Compound & Space group & Case & experiment & Method & Remark & Result \\
\hline
K2NaAlO3 & C2/m & - & - & hybrid DFT (HSE06) & - & computed lowest direct bandgap 4.73 eV \\
FeIrBr6 & P-31c & - & - & r2SCAN+U+rVV10 & - & crystallographic density D_x 5.68 g/cc; energy relative to competing phases -3 meV/atom \\
RbAgI2 & Cmcm & - & - & DFT (r2SCAN) & - & volume 41.6 Å3/atom \\
ThPb & Fm-3m & - & - & PBEsol with the coupling to phonons & - & electronic heat capacity coefficient γ_el 1.63 mJ/(mol K²) \\
cristobalite-type boron phosphate & I-4 & 1.5 GPa & - & DFT-PBEsol & - & min. optical phonon freq. at Γ (imag. as negative) 232.7 1/cm; Tr(κ_L)/3 at room temperature 52.09 W m⁻¹ K⁻¹; phonon thermal conductivity perpendicular to the c-axis at room temperature 54.36 W m⁻¹ K⁻¹; average lattice thermal conductivity of the isotopically pure crystal at room temperature 52.34 W m⁻¹ K⁻¹ \\
orthorhombic Rb2IrAs2 & Cmcm & spin-unpolarized & - & DFT (r2SCAN) & - & heat of formation -0.40 eV per atom \\
trigonal ordered Ge0.25Si0.75 & P3m1 & - & - & DFT-PBEsol & - & volume 20.6 Å3/atom \\
trigonal Ti9N & P-3m1 & - & - & DFT (r2SCAN) & - & heat of formation -0.41 eV per atom \\
trigonal ScInGaN3 & P3m1 & - & - & DFT-PBEsol & - & static dielectric constant 47.0 \\
cubic LiZnN (lithium zinc nitride) & F-43m & - & band gap = 1.98 eV (photoacoustic spectroscopy) & PBE0 & - & computed band gap E_g 2.46 eV \\
tetragonal CaCuSbAs & P4/nmm & - & - & r2SCAN+rVV10, from the optical spectrum & - & ħω_p (Drude) 5.43 eV \\
trigonal HfMoN & P3m1 & - & - & PW91 & - & DOS within ~0.2 eV of E_F 0.324 states/eV per atom; avg. Fermi velocity v_F 5.506 10⁵ m/s \\
tetragonal TiMo3 & P4/mmm & - & - & EAM (force field) & - & min. optical phonon freq. at Γ (imag. as negative) 152.3 1/cm \\
C15 ZrMo2 & Fd-3m & - & - & DFT (r2SCAN) & - & magnetization M 0.00 μB/atom \\
tetragonal Li4AgCl5 & I4/m & - & - & DFT (r2SCAN) & - & crystallographic density D_x 2.89 g/cc; atomization energy per atom 3.33 eV per atom \\
fluorite-type PtSn2 & Fm-3m & +3% uniaxial strain along [111] & - & DFT-PBE & - & DOS within ~0.2 eV of E_F 0.352 states/eV per atom; avg. Fermi velocity v_F 8.609 10⁵ m/s \\
rhombohedral Pd3CdPbS2 & R-3m & - & - & DFT (r2SCAN) & - & volume 19.8 Å3/atom \\
tetragonal SrGa2O4 (strontium gallate) & I-4 & - & - & hybrid DFT (HSE06) & - & computed lowest direct bandgap 4.88 eV; crystallographic density D_x 4.50 g/cc; energy relative to competing phases 62 meV/atom \\
monoclinic Lu2SnTe4 & P2/c & - & - & r2SCAN+rVV10 & - & crystallographic density D_x 7.12 g/cc; energy relative to competing phases 23 meV/atom; atomization energy per atom 4.40 eV per atom \\
LaAsTe & Pnma & - & - & DFT (r2SCAN) & - & computed lowest direct bandgap 0.25 eV \\
hexagonal GaBC & P-6m2 & - & - & DFT (r2SCAN) & - & DOS within ~0.2 eV of E_F 0.250 states/eV per atom; avg. Fermi velocity v_F 7.870 10⁵ m/s \\
cubic LiMnC & F-43m & - & - & DFT (r2SCAN) & - & max. atomic moment 3.11 Bohr magnetons; J_s 0.00 T; magnitude of the spin polarization at the Fermi level 0.0 %; E(lowest non-FM order) − E(FM) -35 meV per magnetic atom \\
monoclinic ordered GeS0.5Se0.5 & P21/m & atomically thin sheet, 2 ML & - & DFT (r2SCAN) & doubtful & electron band mass 0.24 m₀ \\
orthorhombic Li3CrMnP2 & Pmm2 & - & - & DFT (r2SCAN) & - & crystallographic density D_x 3.12 g/cc; energy relative to competing phases 70 meV/atom; atomization energy per atom 3.22 eV per atom \\
gamma titanium aluminide & - & 15 GPa & - & DFT (LDA) & - & min. optical phonon freq. at Γ (imag. as negative) 310.7 1/cm \\
trigonal HfSiC2 & P3m1 & - & - & SevenNet-l3i5+D3(BJ) (machine-learned potential) & - & bulk modulus B_0 167 GPa \\
perovskite potassium magnesium hydride & - & -1.5% [111] uniaxial strain & - & DFT-PBEsol & - & computed band gap E_g 2.42 eV \\
tetragonal Sr2RhH5 & P4/nmm & - & Sr2RhH5 (fluorite-type metal lattice, Fm-3m): density = 4.2 g/cm³ & DFT-PBE & - & crystallographic density D_x 4.21 g/cc; energy relative to competing phases -14 meV/atom; atomization energy per atom 3.10 eV per atom \\
Ca2Zr3Ni5Sb5 & I-4m2 & - & - & DFT-PBE & - & energy relative to competing phases 5 meV/atom \\
fluorite cadmium fluoride & - & constrained to the HgF2 lattice & unstrained CdF2 (fluorite, Fm-3m): Poisson's ratio = 0.36 (295 K, Hill average of single-crystal constants, ultrasonic pulse), longitudinal speed of sound = 4.829 km/s (295 K, Hill average of single-crystal constants, ultrasonic pulse), transverse speed of sound = 2.274 km/s (295 K, Hill average of single-crystal constants, ultrasonic pulse), Debye temperature = 337 K (from elastic constants) & optB88-vdW & - & Poisson's ratio ν_H in the Hill approximation 0.348; longitudinal acoustic velocity (polycrystalline average) 4.277 km s⁻¹; v_t (polycrystal) 2.065 km s⁻¹; Debye temperature Θ_D from the average sound velocity 281.9 K \\
orthorhombic Rb3UTaO7 & Cmcm & - & - & r2SCAN, of the electrons alone, at long wavelengths & - & optical refractive index 1.986; birefringence δ 0.221 \\
tetragonal HgCdSiTe4 & I-4 & - & - & HSE06, on the structure from r2SCAN+rVV10 & - & optical dielectric constant ε_∞ calculated with HSE06 8.09 \\